Simulation summary

HSE06 gives orthorhombic VRb2F6 [Immm] a calculated minimum vertical gap between the valence and conduction bands of 3.32 eV.
r2SCAN+rVV10 predicts that monoclinic VPtSe4 [Cm] has a depth of the other spin channel's band edge below the valence band maximum of 0.12 eV and a fully spin-polarised energy range at the bottom of the conduction band of 0.07 eV.
PBEsol with the coupling to phonons predicts that tetragonal Pd2Li2H3 [P4/mmm] has a γ of 3.87 mJ/(mol K²).
r2SCAN gives cubic Fe12Mn17 [I-43m] a Mn 3d orbital occupancy per atom of 5.6, a band center ε_3d − EF of occupied Mn states of -2.97 eV, a Fe 3d orbital occupancy per atom of 6.8 and a band center ε_3d − EF of occupied Fe states of -2.82 eV.
PET-OMat-S (machine-learned potential) gives AuCu5 [P-62m] a V/N of 13 A^3/atom.
r2SCAN gives alpha-cristobalite germanium(IV) oxide [P41212] an E_f of -1.7 eV/atom. Experimentally, GeO2 (phase not stated) has a formation enthalpy of -580 kJ/mol (298 K).
HSE06 gives the point defect Te_P in orthorhombic AuSrP [Pmmm] (25% Te doping) a density of states within about 0.4 eV of the Fermi energy of 0.222 states/eV per atom.
r2SCAN predicts that a MoIr/SiGe(001) stack has an interface energy per unit area of -0.02 J/m2.
r2SCAN gives orthorhombic Zn2Ba3Ge3 [Cmcm] an E_f of -0.5 eV/atom.
r2SCAN gives orthorhombic SnAu3Ca2 [Fmmm] a real part ε1 of the complex permittivity for 633 nm light of -9.7 and an imaginary part of the dielectric function at 633 nm of 8.2.
r2SCAN predicts that orthorhombic RhLaSi [Pnma] has a N_5d(EF) of La in states/(eV·La atom) of 0.20, a N_4f(EF) of La in states/(eV·La atom) of 0.034, a N_4d(EF) of Rh in states/(eV·Rh atom) of 0.22 and a N_3p(EF) of Si in states/(eV·Si atom) of 0.16.
r2SCAN with HSE06 band edges predicts that the point defect P_Ga in CuAu-ordered GaInP2 [P-4m2] has a zero-phonon line for electron capture in charge state +2 of 0.94 eV, a reorganization energy for electron capture by the q = +2 defect of 0.31 eV, a mean phonon energy of the q → q − 1 electron-capture transition with q = +2 of 29 meV, a Huang–Rhys factor S (lower bound, electron capture, q = +2) of 10.6, a classical barrier height Eb for radiationless electron capture at defect charge +2 of 0.33 eV and a photoluminescence peak energy for radiative recombination of a conduction-band electron with the defect in charge state +2 of 0.63 eV.
HSE06 gives tetragonal Ga2CuAsSe2 [I-4m2] an onset of the high-absorption region (α ≥ 10/μm) of 2.123 eV, a reflectivity at 589 nm of 29.89 %, an optical constant n at 589 nm of 3.347, an extinction coefficient k at 589 nm of 0.446, an optical constant n at 193 nm of 2.677 and an extinction coefficient k at 193 nm of 2.298.
r2SCAN+rVV10 predicts that rhombohedral ZnPtBa2 [R3m] has a single-crystal elastic constant C11 of 49.7 GPa, a single-crystal elastic constant C12 of 24.5 GPa, a single-crystal elastic constant C13 of 8.3 GPa, a single-crystal elastic constant C33 of 24.9 GPa, a single-crystal elastic constant C44 of 3.1 GPa and a single-crystal elastic constant C14 of 1.4 GPa.
PBEsol predicts that hexagonal SnAuW4C2 [P-6m2] (remark: doubtful: the cell is unstable against strain in DFT) has an elastic stiffness c11 of 325.1 GPa, an elastic stiffness c12 of 170.2 GPa, an elastic stiffness c13 of 190.8 GPa, an elastic stiffness c33 of 341.0 GPa and an elastic stiffness c44 of -200.1 GPa.
r2SCAN predicts that tetragonal Sc4AsTe3 [I4/mmm] has a V/N of 24 A^3/atom.
HSE06 gives AcIrF7 [P21] a maximum absolute site-projected moment within Ir spheres of 0.53 Bohr magnetons.
r2SCAN+rVV10 predicts that CaB12Cl12 [C2/c] has a B 2p orbital occupancy per atom of 2.3, a Cl 3p orbital occupancy per atom of 5.3 and a centroid of the occupied Cl 3p PDOS (E_VBM = 0) of -2.69 eV.
BLYP+SOC predicts that AlB2-type CrB2 [P6/mmm] (-1% biaxial strain in the (0001) plane) has a calculated electronic band gap of 0.0 eV. Experiment gives unstrained CrB2 (P6/mmm) a band gap of 0 eV (a metal, no gap).
r2SCAN predicts that orthorhombic Sn2O4C [P212121] has a CBM effective mass of 1.40 m_0.
Stillinger-Weber (force field) predicts that ZnS [P3m1] (-2.4% biaxial strain in the (11-20) plane) has a V/N of 19 A^3/atom. As measured, unstrained ZnS (16-layer polytype, P63mc) has a volume of 19.78 Å³/atom (diffraction).
PBEsol predicts that Ti substituting for Nb in NbPt6In [P4/mmm] (1 in 4) has a ΔE_sub of -1.0 eV.
r2SCAN+SOC predicts that orthorhombic Pb2Hf [Cmcm] has a density of states within about 0.2 eV of the Fermi energy of 0.349 states/eV per atom.
r2SCAN gives tetragonal Zn4Cr [I4/m] a width of the energy range where the principal components of Re ε differ in sign of 0.00 eV and an average interband ε₂ between 800 and 2500 nm of 46.